DFT results

Ca2RhIr3Sb4 [P-4m2] by r²SCAN → volume 21 Å³ per atom
Zr₂P₂O [No. 12], -2% isotropic strain within the (100) plane by SG4 → volume 17 Å³ per atom
Y₂MgRh₃Ge₄ [No. 115] by r²SCAN → volume 18 Å³ per atom
C₈H₂₀Cl₄CuN₂O₄ [No. 14] by r2SCAN+rVV10 → volume 10 Å³ per atom
wurtzite BN by GGA-PBEsol → volume 6 Å³ per atom [expt.: BN (F-43m): volume = 5.91 Å³/atom (diffraction)]
AuSn₂ [No. 61] by r²SCAN → volume 25 Å³ per atom [expt.: volume = 23.88 Å³/atom (diffraction)]
BeMg₂Zn₂Te₅ [No. 160], uniaxial strain ε = -2.4% along [11̄00] by PET-OMAD-S+D3(BJ) (machine-learned potential) → volume 27 Å³ per atom
AuZn₅ [No. 189] by r2SCAN+SOC → volume 14 Å³ per atom
YLi₂Sn₂ [No. 129] by PET-OMat-S (machine-learned potential) → volume 22 Å³ per atom
C₁₂H₁₂Br₄CuN₂ [No. 2], -0.8% isotropic strain within the (100) plane by r2SCAN+D3(BJ) → volume 12 Å³ per atom [expt.: unstrained C12H12Br4CuN2 (P-1): volume = 12.62 Å³/atom (120 K, diffraction)]
Mg2BN2Br [C2/c], at 4 GPa by CHGNet 0.3.0 (machine-learned potential) → volume 15 Å³ per atom
AuVO₂ [No. 166], under an applied pressure of 15 GPa by GGA-PBEsol → volume 11 Å³ per atom